First-principles data

* Mg4 S5 Zn1 in R3m: DFT-PBEsol mean electron mass 0.23 electron masses
* Co2 Pt1 W1 in I-4m2, (100) face, 5.5 Å film: DFT (LDA) net moment 0.4 μB per atom
* Ba1 Ge1 Rh1 Sn1 in P4/nmm: DFT-r2SCAN mean Bader charge (Ba) 1.26 e, mean Bader charge (Rh) -0.57 e, mean Bader charge (Sn) -0.47 e, mean Bader charge (Ge) -0.22 e
* W1 Zn1 Zr2 in P4/mmm: DFT-r2SCAN calculated band gap with spin-orbit coupling 0.00 eV
* Ru1 Sn3 Sr1 in I4mm, (100) face, 4.8 Å film: DFT-HSE06 calculated band gap 0.0 eV
* P63mc InN(0001)A on Fm-3m SrF2(111): r2SCAN+rVV10 with HSE06 band edges valence offset (film less substrate) 4.49 eV, conduction offset (film less substrate) -3.90 eV
* Re3 Se2 Te4 in P3m1: r2SCAN+D3(BJ) volume 25 Å³ per atom
* B2AsP in P-4m2, P vacancy: DFT-HSE06 transition level above valence band (0/-1) 0.61 eV, transition level below conduction band (0/-1) 1.19 eV, transition level above valence band (-1/-2) 1.17 eV, transition level below conduction band (-1/-2) 0.64 eV
* rhombohedral LaAlO3 in R-3c, electrons: HSE06 + spin-orbit coupling highest power factor over relaxation time (300 K) 6.4 ×10¹⁰ W/(m K² s), highest power factor over relaxation time (600 K) 17 ×10¹⁰ W/(m K² s), highest power factor over relaxation time (900 K) 31 ×10¹⁰ W/(m K² s)
* CaI2Cl4 in Imma: HSEsol energy of formation -1.1 eV per atom
* rock-salt MgS in Fm-3m: r2SCAN, Reuss's bound at 300 K bulk modulus 75 GPa [experiment: bulk modulus 78.9 GPa (powder, high-pressure equation of state)]
* Ag1 Rh1 Te2 in R-3m: DFT-r2SCAN lowest optical phonon at the zone centre (negative if imaginary) 45.63 cm⁻¹
* Nb2 Pd1 Ta1 in P4mm: DFT-r2SCAN states at the Fermi level per eV per atom of its element (Ta 5d) 1.05, states at the Fermi level per eV per atom of its element (Nb 4d) 0.99, states at the Fermi level per eV per atom of its element (Pd 4d) 0.43
* Cs1 O8 P2 Sb1 in P-3, interstitial H atom, in the growth that favours it most: r2SCAN with HSE06 band edges formation energy with Fermi level in mid gap 0.53 eV
* Cl6 Cs2 Po1 in Fm-3m: r2SCAN+rVV10 energy of formation -1.7 eV per atom
* CsHgBiBr3Cl3 in P1, on the lattice of RbHgBiBr3Cl3: DFT-r2SCAN mean distance from the Cs site to its 6 nearest neighbours 3.555 Å
* Ge2 Si1 Sr5 in I4/mcm: DFT-r2SCAN (remark: metallic, and in good metals electrons carry most of the heat) bulk over shear modulus 1.44, longitudinal sound speed 4.04 km/s, transverse sound speed 2.43 km/s, mean sound speed 2.69 km/s, Debye temperature 250 K, minimum lattice thermal conductivity 0.48 W/(m K)
* cadmium oxide in P63/m: DFT-HSE06 calculated band gap 1.5 eV [experiment: CdO (Fm-3m): optical gap 2.1 eV (mostly optical values, may exceed electronic gap)]
* Ag1 Pd1 Ta3 in I4mm: DFT-r2SCAN elastic constant (C11) 259 GPa, elastic constant (C12) 178 GPa, elastic constant (C13) 150 GPa, elastic constant (C33) 252 GPa, elastic constant (C44) 95.0 GPa, elastic constant (C66) 106 GPa
* O12 Pu3 Rb2 Zr1 in Cm: r2SCAN shifted to the HSE06 gap refractive index at long wavelengths 2.21, electronic permittivity 4.87, refractive index at 589 nm 2.57, birefringence at long wavelengths 0.170, birefringence at 589 nm 0.386, onset of direct absorption at 1 per μm 2.15 eV
* yavapaiite-type BaSn(PO4)2: DFT-r2SCAN highest mode slope 3.8 cm-1/GPa, highest mode Gruneisen parameter 0.19, least Gruneisen parameter of modes from 50 cm-1 -0.1, bulk modulus 58 GPa
* Al1 Ga1 Te2 in P4/nmm, -1.5% biaxial strain in the (001) plane, other dimensions held: DFT-HSE06 energy relative to the unstrained cell 4.573 meV/atom, mean in-plane stress, positive in tension -2.261 GPa
* Ca1 Ni2 O6 Ru1 in R3: r2SCAN+U mean Bader basin volume (Ca) 11.2 Å³, mean Bader basin volume (Ni) 8.5 Å³, mean Bader basin volume (Ru) 10.1 Å³, mean Bader basin volume (O) 11.8 Å³
* Hg1 Tl1 Y1 in P-3m1: DFT-r2SCAN electrons per atom (filled shells, Tl 6p) 2.3, band centre from the Fermi level (filled shells, Tl 6p) -3.00 eV